DFT results

formula	symmetry	case	functional	result	lab value
BaAg2CuV2O8	P-1	-	r2SCAN shifted to the HSE06 gap	n(589 nm, E nearly ⊥ ac) 2.12; refractive index at 589 nm for light polarized at 17° to a 2.16; 589 nm refractive index for polarization 18° off the c-axis 2.18	-
NaFe3Al6Si6O21(BO3)3F	R3m	-	r2SCAN+U	elastic tensor component C$_{11}$ 323 GPa; elastic tensor component C$_{12}$ 114 GPa; elastic tensor component C$_{13}$ 55.2 GPa; elastic tensor component C$_{33}$ 167 GPa; elastic tensor component C$_{44}$ 68.5 GPa; elastic tensor component C$_{14}$ -12.0 GPa	-
ordered Ba$_{0.75}$Sr$_{0.25}$O	Cmmm, No. 65	point defect N$_\text{O}$, Wyck. 4h, x/a = 0.26, y/b = 0, z/c = 0.5, allowed chemical potentials that minimize the defect's E$_f$	r2SCAN with HSE06 band edges	ΔE$_f$(q = 0) with the Fermi energy at the VBM 1.14 eV; ΔE$_f$(q = -1) with the Fermi energy at the VBM 3.21 eV	-
ordered Hg$_{0.5}$Zn$_{0.5}$Se	I$\bar{4}$2d, No. 122	-	HSE06	maximum zone-centre vibrational frequency of the computational cell 211.8 1/cm	-
galena (PbS)	Fm-3m	-	PBEsol	longitudinal sound velocity v$_l$ (polycrystalline) 3.672 km s⁻¹; transverse sound velocity v$_t$ of the polycrystalline aggregate 2.069 km s⁻¹; Θ$_D$ (elastic) 232.2 K	longitudinal speed of sound = 3.649 km/s (295 K, Voigt-Reuss-Hill average of measured elastic constants), transverse speed of sound = 2.049 km/s (295 K, Voigt-Reuss-Hill average of measured elastic constants), Debye temperature = 229 K (rock salt, 300 K)
GdAu$_3$O$_6$	Pmmn, No. 59	-	HSE06	calculated E$_{gap}$ 2.74 eV	-
marcasite-type nickel diantimonide (010) deposited on fluorite-type PtIn$_2$(110)	-	-	r2SCAN+rVV10	W$_{sep}$ 1.35 J/m^2; d$_{min}$ (film–substrate) 2.64 angstrom; work function difference (NiSb$_2$ minus PtIn$_2$) 0.414 eV	-
CsTl3In2I6	C2/m	-	r2SCAN+rVV10	hull distance 52 meV/atom; E$_{coh}$ 2.61 eV/atom; mass density 5.48 g/cc; DFT+SOC formation energy -0.735 eV/atom	-